Formula; Space group; System; Theory; Remark; Result; experiment
HfNa₂Np₂S₆; C2/m; -; r2SCAN shifted to the HSE06 gap; -; "calculated excess of the optical onset over the energy gap 0.32 eV; direct absorption onset at α = 10 μm⁻¹ 1.69 eV; absorption coefficient at 589 nm from direct transitions 20 per μm; theoretical maximum power conversion efficiency of a 0.5 μm thick solar cell from direct absorption 22.7 %"; -
TiAlB4; P6/mmm; -1.5% biaxial strain in the (11-20) plane; MS2; -; density of states N(E) averaged over approximately E_F ± 0.4 eV 0.197 states/eV per atom; -
CoO₆Rh₂Ti; R3; -; r2SCAN+U; -; "EFG V_zz (Co) 10.2 ×10²¹ V/m²; electric field gradient asymmetry η at the cobalt nucleus 0.00; magnitude of C_Q(Co) 103 MHz; highest-frequency Co NQR line 22.1 MHz; EFG V_zz (Ti) 2.21 ×10²¹ V/m²; electric field gradient asymmetry η at the titanium nucleus 0.00"; -
HfO₅SiSr; C2/c; holes in the valence band; r2SCAN+SOC; -; "Seebeck coefficient α for a doping density of 1e+18/cm³ at room temperature 718 μV K⁻¹; Seebeck coefficient α for a doping density of 1e+19/cm³ at room temperature 520 μV K⁻¹; Seebeck coefficient α for a doping density of 1e+20/cm³ at room temperature 321 μV K⁻¹; Seebeck coefficient α for a doping density of 1e+21/cm³ at room temperature 113 μV K⁻¹"; -
diamond(100) covered by tungsten mononitride; -; -; r2SCAN with HSE06 band edges; this method failed its lab check; "E_c − E_F at the interface 3.50 eV; E_F − E_v at the interface 1.80 eV"; -
Ca₂LaZn₉; R-3m; -; DFT-r2SCAN; -; "stiffness coefficient c11 106 GPa; stiffness coefficient c12 45.9 GPa; stiffness coefficient c13 42.2 GPa; stiffness coefficient c33 120 GPa; stiffness coefficient c44 42.1 GPa; stiffness coefficient c14 0.1 GPa"; -
AsCs₂LiO₄; Cmc2₁; holes in the valence band; r2SCAN+SOC; The holes are so heavy that they may hop rather than move in bands, which the calculation assumes; "Seebeck coefficient α for a doping density of 1e+18/cm³ at room temperature 766 μV K⁻¹; Seebeck coefficient α for a doping density of 1e+19/cm³ at room temperature 568 μV K⁻¹; Seebeck coefficient α for a doping density of 1e+20/cm³ at room temperature 370 μV K⁻¹; Seebeck coefficient α for a doping density of 1e+21/cm³ at room temperature 172 μV K⁻¹"; -
Ag₂Al₇Ca₂La; R-3m; -; DFT-HSE06; -; density of states N(E) averaged over approximately E_F ± 0.4 eV 0.310 states/eV per atom; -
O₆SrW₂; C2/m; -; r2SCAN+U; -; "linear strain along a (%) per 1% increase in volume 0.17; Δb/b (%) per 1% ΔV/V 0.11; percent expansion of the c axis for 1% volume expansion 0.72"; -
CrNbO₄; I4₁md; absolute temperature 600 K; r2SCAN+U; -; "upper cut-off frequency enclosing 50% of the integrated spectral thermal conductivity κ(ω) for 100 nm grains 125 cm^-1; upper cut-off frequency enclosing 90% of the integrated spectral thermal conductivity κ(ω) for 100 nm grains 316 cm^-1"; -
LuN₄Y₃; Cmmm; -; DFT-r2SCAN; -; mean atomic volume 14 Å3/atom; -
Al₉Ti; Cmmm; -; DFT-r2SCAN; -; calculated band gap E_g 0.0 eV; -
BaLiN₃U; P2₁/m; -; DFT-r2SCAN; -; "Bader partial charge averaged over Li sites 0.85 e; Bader partial charge averaged over Ba sites 1.44 e; Bader partial charge averaged over U sites 2.46 e; Bader partial charge averaged over N sites -1.58 e"; -
ScBi2S4Cl; C2/m; (010) surface, 7.8 Å film; DFT-HSE06; -; calculated band gap E_g 2.6 eV; -
AgCaP; P-62m; point defect Li_{Ca}; r2SCAN with HSE06 band edges; -; "(0/−) acceptor level above the valence band 0.02 eV; (0/−) acceptor level below the conduction band 0.13 eV"; -
ordered Hf₀.₅Ti₀.₅Se₁.₅S₀.₅; C2; -; HISS; -; calculated band gap E_g 1.0 eV; -
Cl₈Fe₂Ra; P-1; -; r2SCAN+U+rVV10; -; Curie–Weiss temperature -25 K; -
AgGaSe₂; P-4m2; +1.6% [110] uniaxial strain; DFT-PBEsol; -; "lowest zone-center optical phonon frequency (negative if imaginary) 39.36 cm^-1; mean phonon thermal conductivity κ_ph at a temperature of 300 K 1.817 W/(m K); lattice thermal conductivity perpendicular to the c axis at room temperature 2.045 W/(m K); lattice thermal conductivity κ_L along c at room temperature 1.361 W/(m K); orientation-averaged phonon thermal conductivity at room temperature for isotopically pure material 1.826 W/(m K)"; "unstrained AgGaSe2 (I-42d): thermal conductivity 1.1 W/(m K) (single crystal, in the basal plane), thermal conductivity 1 W/(m K) (single crystal, along c); unstrained AgGaSe2 (chalcopyrite, I-42d): thermal conductivity 0.011 W/(cm K) (single crystal)"
S₂Ti; P4₂/mnm; 4 GPa; DFT (LDA); -; mean atomic volume 18 Å3/atom; S2Ti (C2/m) at ambient pressure: volume 39.12 Å³/atom (diffraction)
GeMnO₃; Pbca; -; optB86b-vdW; in its own antiferromagnetic order; net spin moment 0.0 μ_B/atom; -
(010) AlGa₂Lu surface; Cmcm; -; DFT-r2SCAN; -; work function Φ 4.5 eV; -
SrN2; I4/mmm; -; DFT-r2SCAN; -; "magnitude of C_Q(N) 0.030 MHz; highest-frequency N NQR line 0.022 MHz"; -
K₃NpS₈Sc₃; R-3m; -; r2SCAN+rVV10; -; "magnitude of C_Q(Sc) 2.28 MHz; highest-frequency Sc NQR line 0.461 MHz"; -
ordered Ba₀.₅Ca₀.₅CuAs₀.₅P₀.₅; C2/m; -; DFT-r2SCAN; -; lowest zone-center optical phonon frequency (negative if imaginary) 74.58 cm^-1; -